Hf₃Mo₂Pd (space group #65) was studied in r²SCAN, where its Vzz(Mo) equals -4.80 ×10²¹ V/m², its η of the EFG at Mo equals 0.48, its Mo NQCC (absolute value) equals 2.55 MHz, its highest Mo NQR frequency equals 0.735 MHz, its Vzz(Pd) equals 10.0 ×10²¹ V/m² and its η of the EFG at Pd equals 0.21.
Within r²SCAN, Pd₃CuAl (space group #63) is found to have an imaginary part of the dielectric constant due to interband transitions at 3 eV of 9.1 and an imaginary part of the dielectric constant due to interband transitions at 5 eV of 4.8.
Within r²SCAN, Ca₃Sc₂Sn₃ (space group #193) is found to have a density of 4.19 g/cc, a ΔE vs. competing phases of 66 meV per atom, a crystal binding energy relative to isolated atoms of 3.72 eV atom⁻¹ and a density of states at the Fermi level of 0.35 per eV per atom.
The (100) surface of GaAl2PSb2 (space group Imm2) (10.5 Å film) was studied in HSE, where its surface ionization potential (IP) equals 5.45 eV.
Sr₂ScGaS₅ (space group #36) was studied in r²SCAN, where its mean onsite force constant of the strontium atoms equals 76 N/m, its mean onsite force constant of the scandium atoms equals 133 N/m, its mean onsite force constant of the gallium atoms equals 178 N/m and its mean onsite force constant of the sulfur atoms equals 112 N/m.
P42/mnm GeO2(110) on I-42d CuGaSe2(101) was studied in r2SCAN+rVV10, where its separation work equals 0.787 J/m2, its shortest film–substrate distance equals 1.96 Å and its interfacial dipole energy equals 0.601 eV.
Within r²SCAN, Ba₂LaF₈ (space group #71) is found to have an imaginary part of the dielectric constant due to interband transitions at 3 eV of 0.00 and an imaginary part of the dielectric constant due to interband transitions at 5 eV of 0.00.
The (111) surface of Ca2Rh5B4 (space group Fmmm) (ending in Ca over B) was studied in r²SCAN, where its work function Φ equals 3.05 eV.
Within r2SCAN with HSE06's shift, amorphous IGTO (Ga:Sn:In = 45:28:27) (remark: a learned potential made the glass) is found to have a refractive index at a wavelength of 633 nm of 2.011.
Within r2SCAN+rVV10, LiI·H₂O (space group #51) is found to have a formation energy relative to the convex hull of 0.0 meV per atom, a crystal binding energy relative to isolated atoms of 3.35 eV atom⁻¹, a density of 3.33 g/cc and a DFT+SOC formation energy of -1.229 eV atom⁻¹. As measured, LiH2IO (Pm-3m) has a formation enthalpy of -590.5 kJ/mol (powder, 298.15 K, National Bureau of Standards evaluation of thermochemical measurements). As measured, LiI(H2O) (phase not stated) has a density of 3.13 g/cm³.
Ca₄BiTe₂I (space group #139) was studied in GGA-PBEsol, where its lowest Γ-point phonon frequency excluding acoustic modes (imaginary reported as negative) equals 47.32 cm-1.
LaRhGe₂Si (space group #107) was studied in r²SCAN, where its La 5d electron count per atom (filled states) equals 2.2, its La 5d-band center vs. EF (occupied states) equals -3.19 eV, its La 4f electron count per atom (filled states) equals 0.2, its La 4f-band center vs. EF (occupied states) equals -1.85 eV, its Rh 4d electron count per atom (filled states) equals 8.4 and its Rh 4d-band center vs. EF (occupied states) equals -3.18 eV.
Within r2SCAN+rVV10, ZrTeS (space group #12) is found to have a single-crystal elastic constant C11 of 34.5 GPa, a single-crystal elastic constant C12 of 13.5 GPa, a single-crystal elastic constant C13 of 16.6 GPa, a single-crystal elastic constant C22 of 94.6 GPa, a single-crystal elastic constant C23 of 15.8 GPa and a single-crystal elastic constant C33 of 81.9 GPa.
Within HSE, Cd₂OS (space group #122) is found to have a calculated direct gap Eg^dir of 1.32 eV.
Within r²SCAN, La₃Ru₂Al₃ (space group #12) is found to have an imaginary part of the dielectric constant due to interband transitions at 0.5 eV of 54, an imaginary part of the dielectric constant due to interband transitions at 0.75 eV of 51, an imaginary part of the dielectric constant due to interband transitions at 1 eV of 35, an imaginary part of the dielectric constant due to interband transitions at 1.25 eV of 30, an imaginary part of the dielectric constant due to interband transitions at 1.5 eV of 25 and an imaginary part of the dielectric constant due to interband transitions at 2 eV of 23.
The (110) surface of Y3ScAg4 (space group P4/mmm) (ending in Y3ScAg4 over Y3ScAg4) was studied in r²SCAN, where its E_surf equals 1.10 J/m2.
Within r²SCAN, Hf₃Ti₂Bi₄ (space group #12) is found to have a Bi 6p electron count per atom (filled states) of 3.6 and a Bi 6p-band center vs. EF (occupied states) of -3.37 eV.
Pd5Zn3 (space group Cmmm) was studied in r²SCAN, where its average interband ε₂ between 800 and 2500 nm equals 30.
Within r²SCAN, WPt₂ (space group #139) is found to have a density of 20.51 g/cc, an average distance from each atom to its closest neighbor of 2.736 Å, a lattice constant a of 3.356 Å, a length of lattice vector c of 8.250 Å and an average W-site bond length (10 nearest neighbors) of 2.743 Å.
Within r²SCAN, a neutral P vacancy in Nb4GaC2P (space group P-6m2) (P-rich) is found to have a ΔEf without atomic relaxation of 3.05 eV and a net moment change of 0.0 μ_B.
K₂NaAlH₂F₄ (space group #139) was studied in the Bethe-Salpeter equation (on r2SCAN's bands), where its Eb^BSE (lowest singlet exciton) equals 1.613 eV, its splitting between the lowest singlet and the lowest bright exciton equals 0.000 meV, its E(first non-dark singlet) − E(S1) equals 0.000 meV, its first bright exciton's total oscillator strength equals 6.07 per nm³, its oscillator strength of the first bright exciton along its strongest polarization direction equals 18.2 per nm³ and its ΔEST equals 1081.1 meV.
NaTl₂RhCl₆ (space group #225) was studied in r2SCAN+rVV10, where its cell volume per atom equals 24.6 Å3/atom.
HgSnSe (space group P3m1) was studied in r2SCAN+rVV10, where its Pugh's ratio B/G equals 2.39, its longitudinal speed of sound equals 2.26 km/s, its transverse wave speed cT equals 1.17 km/s, its mean sound velocity vm equals 1.31 km/s, its Debye temperature θD equals 129 K and its minimum phonon thermal conductivity equals 0.28 W/mK.
Ag₂NiVS₄ (space group #111) was studied in r²SCAN, where its S 3p electron count per atom (filled states) equals 4.7 and its occupied S 3p band center relative to the valence band maximum equals -3.95 eV.